{"compound": "Bi2Si2O7", "space_group": "P-1", "method": "DFT-r2SCAN", "formation energy [eV per atom]": -2.2}
{"compound": "CrAg₂F₆", "space_group": "No. 2", "method": "r2SCAN+U", "bulk over shear modulus": 4.04, "longitudinal sound speed [km/s]": 3.13, "transverse sound speed [km/s]": 1.35, "mean sound speed [km/s]": 1.52, "Debye temperature [K]": 191, "minimum lattice thermal conductivity [W/(m K)]": 0.57}
{"compound": "Mg₃Ba₂F₁₀", "space_group": "No. 12", "system": "point defect v_F, 4i site at (0.26, 0, 0.72), under the growth conditions most favorable for the defect", "method": "r2SCAN with HSE06 band edges", "formation energy with Fermi level in mid gap [eV]": -1.44}
{"compound": "SnGaAgS₄", "space_group": "No. 82", "method": "DFT-r2SCAN", "net magnetic moment [μB per atom]": 0.0}
{"compound": "NiWO4", "space_group": "C2/m", "system": "at 300 K", "method": "r2SCAN+U", "frequency below which heat is carried in 100 nm grains (50%) [cm-1]": 64, "frequency below which heat is carried in 100 nm grains (90%) [cm-1]": 214}
{"compound": "ZnTlCsF₄", "space_group": "No. 11", "method": "DFT-r2SCAN", "electron mass (along b) [m_e]": 0.45, "electron mass (at 2° from a) [m_e]": 0.54, "electron mass (at 2° from the normal to the ab plane) [m_e]": 8.7}
{"compound": "CsCeNiS3", "space_group": "Cmcm", "method": "r2SCAN+rVV10", "mean electron effective mass [electron masses]": 11.00}
{"compound": "hexagonal CdSe", "system": "-0.5% (101̄0) biaxial strain", "method": "PET-OMat-S (machine-learned potential)", "volume [Å³ per atom]": 30, "lab value": "unstrained CdSe (P63mc): volume = 28.05 Å³/atom (diffraction)"}
{"compound": "W2S3Te", "space_group": "P2/m", "system": "sheet, 3 layers", "method": "r2SCAN+D3(BJ)", "hole mass (harmonic mean over directions) [m_e]": 0.717}
{"compound": "wolframite-type MoMnO₄", "method": "r2SCAN+D3, with HSE06's ε∞", "remark": "D3 may have made this false", "static dielectric constant": 18, "lab value": "MoMnO4 (C2/m): static permittivity = 8.5 (ceramic, microwave frequency)"}
{"compound": "Sc₂Ag₃YTe₆", "space_group": "No. 12", "method": "r2SCAN+rVV10", "field gradient Vzz (Y) [×10²¹ V/m²]": 0.77, "field gradient's asymmetry (Y)": 0.36, "field gradient Vzz (Sc) [×10²¹ V/m²]": -0.35, "field gradient's asymmetry (Sc)": 0.25, "quadrupole coupling size (Sc) [MHz]": 1.84, "highest NQR line (Sc) [MHz]": 0.392}
{"compound": "Ni₂Mn", "space_group": "No. 63", "method": "DFT-r2SCAN", "net magnetic moment [μB per atom]": 1.7}
{"compound": "Fe2Pd7", "space_group": "Fmmm", "method": "DFT-PBEsol", "remark": "without LO-TO splitting", "highest zone-center phonon frequency [cm⁻¹]": 232}
{"compound": "Pd₈Nb (100)", "space_group": "No. 139", "system": "16.5 Å thick film", "method": "rev-vdW-DF2", "work function [eV]": 4.9}
{"compound": "Cu₃SrGe₂", "space_group": "No. 12", "method": "DFT-r2SCAN", "unscreened plasma energy of free electrons [eV]": 4.41, "least unscreened plasma energy over polarisations [eV]": 3.03, "lowest plasmon [eV]": 14.29, "plasmonic quality −ε1/ε2 at 633 nm": 0.25, "sunlight absorbed by an opaque piece [%]": 42, "daylight through a 10 nm film [%]": 35}
{"compound": "W₂Ta₅ (0001)", "space_group": "No. 166", "method": "DFT-r2SCAN", "surface energy [J/m²]": 3.1}
{"compound": "Sr₆TeSe₃S₂", "space_group": "No. 12", "method": "r2SCAN and r2SCAN+rVV10", "static dielectric constant": 11}
{"compound": "In₂Ag₂Te₃S", "space_group": "No. 5", "system": "for T = 300 K", "method": "r2SCAN+rVV10", "median free path (heat carriers) [nm]": 34, "median speed (heat carriers) [km/s]": 1.5, "median lifetime (heat carriers) [ps]": 21}
{"compound": "PaTlRbBr₆", "space_group": "No. 163", "method": "r2SCAN+rVV10", "volume [Å³ per atom]": 40}
{"compound": "Al₃CuBa", "space_group": "No. 107", "method": "DFT-r2SCAN", "elastic constant (C11) [GPa]": 117, "elastic constant (C12) [GPa]": 15.1, "elastic constant (C13) [GPa]": 44.8, "elastic constant (C33) [GPa]": 78.7, "elastic constant (C44) [GPa]": 54.4, "elastic constant (C66) [GPa]": 32.5}
{"compound": "RhGaCoS₄", "space_group": "No. 91", "method": "DFT-r2SCAN", "mean Bader basin volume (Co) [Å³]": 9.6, "mean Bader basin volume (Ga) [Å³]": 14.0, "mean Bader basin volume (Rh) [Å³]": 13.8, "mean Bader basin volume (S) [Å³]": 20.3}
{"compound": "Mo (100)/Lu₂Ti₂O₇ (100) stack", "method": "r2SCAN+rVV10", "shortest distance across [Å]": 2.07, "interface dipole [eV]": 0.53}
{"compound": "Ti8VSb2", "space_group": "Immm", "method": "DFT-r2SCAN", "electrons per atom (filled shells, Sb 5p)": 3.8, "band centre from the Fermi level (filled shells, Sb 5p) [eV]": -4.21}
{"compound": "NpZn₂Ba₃O₉", "space_group": "No. 164", "method": "DFT-r2SCAN", "electrons per atom (filled shells, Np 5f)": 3.5, "band centre from the Fermi level (filled shells, Np 5f) [eV]": -3.04, "electrons per atom (filled shells, O 2p)": 5.0, "band centre from the Fermi level (filled shells, O 2p) [eV]": -2.62}